When amorphous Si75Mg19Ca6 oxide is calculated with r2SCAN+rVV10 (remark: a learned potential made the glass), the mass density is 2.449 g/cm^3, the modulus of elasticity in tension is 68.010 GPa, the average cation coordination is 4.176, the average bond length is 1.763 Å and the energy of formation ΔEf is -2.985 eV per atom.
When La5 N1 S4(110) [I4/mmm, No. 139] (d_slab = 11.5 Å) is calculated with PBEsol, the E_vac − EF is 2.12 eV.
We ran r2SCAN+rVV10 on Bi1 La2 Te6 Tl3 [C2/m, No. 12] and found that its average volume per atom is 36.6 Å3/atom.
We ran r2SCAN on Lu1 Ru1 Si3 [Cmmm, No. 65] and found that its magnetic moment is 0.00 μB/atom.
When Al3 Ir2 La1 [P6/mmm, No. 191] is calculated with r2SCAN, the first-neighbor distance r(Ir–Al) is 2.60 Å and the first-neighbor distance r(La–Ir) is 3.19 Å.
When Nb5W [Cmmm] is calculated with r2SCAN, the number of 4d electrons per niobium atom in filled states is 4.2, the niobium 4d band centre (filled states only, Fermi level at zero) is -1.74 eV, the number of 5d electrons per tungsten atom in filled states is 4.9 and the tungsten 5d band centre (filled states only, Fermi level at zero) is -1.92 eV.
We ran r2SCAN+rVV10 on As2 Ca2 Sr1 [P-3m1, No. 164] and found that its ΔHf is -1.40 eV per atom.
When a neutral Se vacancy in Mg3CdSe4 [P-43m] (32-atom cell, from the pure elements) is calculated with HSE06 (remark: doubtful: it includes the strain energy of another functional's geometry), the defect formation energy is 3.83 eV.
We ran r2SCAN+rVV10 with HSE06 band edges on Zn2PN3 (100) (Cmc21) on top of CdF2 (110) (Fm-3m) and found that its valence band offset of Zn2PN3 with respect to CdF2 is 2.85 eV and its conduction band offset of Zn2PN3 with respect to CdF2 is 1.84 eV.
When melt-quenched amorphous Si34.4Ba6.1O28.6N30.9 is calculated with r2SCAN+rVV10 (remark: a learned potential made the glass; this method failed its lab check; its conductivities tend to be low), the Allen–Feldman thermal conductivity κAF at T = 100 K is 0.344 W/m·K, the Allen–Feldman thermal conductivity κAF at T = 150 K is 0.514 W/m·K, the Allen–Feldman thermal conductivity κAF at T = 200 K is 0.642 W/m·K, the Allen–Feldman thermal conductivity κAF at T = 250 K is 0.739 W/m·K, the Allen–Feldman thermal conductivity κAF at T = 400 K is 0.913 W/m·K and the Allen–Feldman thermal conductivity κAF at T = 500 K is 0.976 W/m·K.
When V2CoRh3 [Cmmm] is calculated with r2SCAN, the volume magnetization μ0M is 0.033 T and the spin polarization at the Fermi level is 47 %.
When La2(HPO3)3·H2O [C2/c, No. 15] is calculated with r2SCAN, the b-axis hole mass mh,b is 11 m_e.
We ran r2SCAN+rVV10 on Rb1 Sc1 Te3 Zn1 [Cmcm, No. 63] and found that its average volume per atom is 31.9 Å3/atom.
When BeZnSi2As4 [I-4] is calculated with r2SCAN + SOC, the thermoelectric power of the undoped crystal parallel to the a axis at 900 K is -64 uV/K and the Seebeck coefficient along c at zero doping and T = 900 K is -76 uV/K.
We ran HSE06 on a carbon-for-oxygen substitution (C_O) in La5 N1 O2 S4 [C2/m, No. 12] (crystallographic site 4i, (x, y, z) = (0.5, 0, 0.09)) and found that its (2-/-) thermodynamic transition level above the valence band edge is 1.62 eV and its (2-/-) thermodynamic transition level below the conduction band edge is 0.65 eV.
When Rb2SnI2Cl2 [I4/mmm] is calculated with r2SCAN+rVV10, the main component Vzz of the EFG tensor at Rb is -0.18 ×10²¹ V/m², the rubidium electric field gradient (EFG) asymmetry parameter is 0.00, the Rb quadrupolar coupling magnitude is 0.580 MHz, the highest Rb NQR frequency is 0.290 MHz, the main component Vzz of the EFG tensor at Sn is -4.76 ×10²¹ V/m² and the tin electric field gradient (EFG) asymmetry parameter is 0.00.
In the lab, Ge1 S3 Sn1 (P21/c) shows a band gap of 2.23 eV. We ran LAK on Ge1 S3 Sn1 [P21/c, No. 14] (geometry from r2SCAN plus rVV10 nonlocal correlation) and found that its computed band gap Eg is 1.87 eV.
When mobile electrons in H2 Li1 O4 P1 [Pna21, No. 33] is calculated with HSE06 + SOC, the absolute Seebeck coefficient S(T = 900 K) at doping level N = 1e+18 cm⁻³ is -560 uV/K, the absolute Seebeck coefficient S(T = 900 K) at doping level N = 1e+19 cm⁻³ is -363 uV/K and the absolute Seebeck coefficient S(T = 900 K) at doping level N = 1e+20 cm⁻³ is -177 uV/K.
We ran r2SCAN on a ScSi/BeTe (001) Schottky contact and found that its interfacial energy is 0.25 J/m2.
We ran r2SCAN on Al15 Au1 Cu4 La5 [I4mm, No. 107] and found that its volume-specific absorption cross-section σ_abs/V of a small sphere in H₂O (400–700 nm) is 13 μm²/μm³ and its volume-specific absorption cross-section σ_abs/V of a small sphere in H₂O (700–1350 nm) is 4.5 μm²/μm³.
When Ga1 Mn1 Ti2 [P4/mmm, No. 123] is calculated with r2SCAN, the C11 is 120 GPa, the C12 is 99.4 GPa, the C13 is 92.6 GPa, the C33 is 119 GPa, the C44 is 94.8 GPa and the C66 is 88.3 GPa.
We ran HSE06 + SOC on mobile electrons in Al1 Cu1 Ge1 Te4 [I-4, No. 82] and found that its max. power factor/τ (Seebeck magnitude ≥ 100 μV/K, T = 300 K) is 2.5 ×10¹⁰ W/(m K² s), its max. power factor/τ (Seebeck magnitude ≥ 100 μV/K, T = 600 K) is 7.3 ×10¹⁰ W/(m K² s) and its max. power factor/τ (Seebeck magnitude ≥ 100 μV/K, T = 900 K) is 24 ×10¹⁰ W/(m K² s).
When Cs1 Mo2 O13 P3 [P2/c, No. 13] is calculated with r2SCAN+U and HSE06, the maximum polar-mode LO frequency ωLO is 1264 cm⁻¹.
We ran PBEsol on Cd1 Mg1 Se2 [Pc, No. 7] and found that its ΔHf is -0.84 eV per atom.